triclinic Co2NiCa4O9 [P1]
functional: r²SCAN
ρ: 4.37 g cm⁻³
energy relative to competing phases: 61 meV atom⁻¹
cohesive energy (E_coh): 5.20 eV atom⁻¹

monoclinic FeMnKO4 [P2_1/m]
functional: r2SCAN+U
remark: the magnetic order is undecided
net magnetic moment μ: 0.29 Bohr magnetons per atom

tetragonal Ca6SiN2Se [P4/mmm]
functional: a calculation of effective masses (r2SCAN on HSE06's structure, without spin-orbit coupling)
avg. mh*: 0.42 m_0
electron density-of-states effective mass: 0.43 m_0
electron effective mass in the lightest direction: 0.31 m_0
heaviest principal electron mass: 0.76 m_0
splitting between the lowest and next conduction bands at the conduction band minimum: 0.05 eV
density of states effective mass of holes mdh: 0.85 m_0

tetragonal ZnNaP [P4/nmm]
functional: r²SCAN
enthalpy of formation: -0.53 eV atom⁻¹

GdIr3B2 [P6/mmm]
functional: r²SCAN
ρ: 15.62 g cm⁻³
energy relative to competing phases: 9 meV atom⁻¹
cohesive energy (E_coh): 7.03 eV atom⁻¹
electronic DOS g(EF): 0.14 per eV per atom

RuN [F-43m]
functional: PET-MAD-S 1.6 (machine-learned potential)
remark: without LO-TO splitting
highest phonon wavenumber at q = 0 (without LO–TO splitting): 588 cm⁻¹

orthorhombic SnBaS2 [Pmn2_1]
functional: r2SCAN+rVV10
atomic volume: 28.5 Å3/atom
measured: SnBaS2 (P21/c): volume = 28.57 Å³/atom (diffraction)

double perovskite InNaCs2F6
functional: r2SCAN+rVV10
static dielectric constant: 6.2